Calculated properties

formula & space group & case & theory & remark & calculated smallest direct gap [eV] & experimental value \\
\hline
cubic Hg$_{3}$SnS$_{4}$ & P$\bar{4}$3m & - & HSE06 & - & 1.633 & - \\
rhombohedral ZnMgO$_{2}$ & R$\bar{3}$m & +5.4% shear strain between [0001] and [11-20] & RS-DDH & - & 5.467 & ZnMgO2 (alloy, P63mc): band gap = 4.5 eV (film) \\
monoclinic CaSi$_{2}$O$_{5}$ & C2/c & on the lattice of CaGe2O5 & HSE06 & - & 5.794 & - \\
Sr2GeTe4 & P21/m & on the lattice of Ba2GeTe4 & HSE06 & - & 1.149 & - \\
(001) orthorhombic Cd$_{2}$MgSSe$_{2}$ surface & Immm & 11.7 Å film & HSEsol & - & 0.969 & - \\
LaAlP2O6 & R-3m & at 10 GPa & QSGW & doubtful: the k-points may have missed a band edge, or a crossing of bands & 6.381 & - \\
rhombohedral BiTaNa$_{2}$O$_{6}$ & R3 & at 8 GPa & HSEsol & - & 3.523 & - \\
PtS & P42/mmc & -0.8% biaxial strain in the (110) plane & TPSS & - & 0.729 & unstrained PtS (P42/mmc): band gap = 0.64 eV (thermal gap) \\
orthorhombic Sn$_{2}$S$_{3}$Se & Ima2 & -3% biaxial strain in the (001) plane & r2SCAN & - & 0.870 & - \\
orthorhombic MoScN$_{3}$ & Ama2 & - & rMS-RPBEl & - & 1.455 & - \\
tetragonal Ti$_{2}$N$_{2}$O & I4/mmm & - & HSE06 & - & 2.131 & - \\
monoclinic Ga$_{2}$PAs & P2$_{1}$/m & - & sX-LDA & - & 0.749 & GaP0.5As0.5 (alloy, F-43m): smallest direct gap = 2.04 eV (polycrystal, 1e+17 carriers per cm³, 300 K, electroreflectance) \\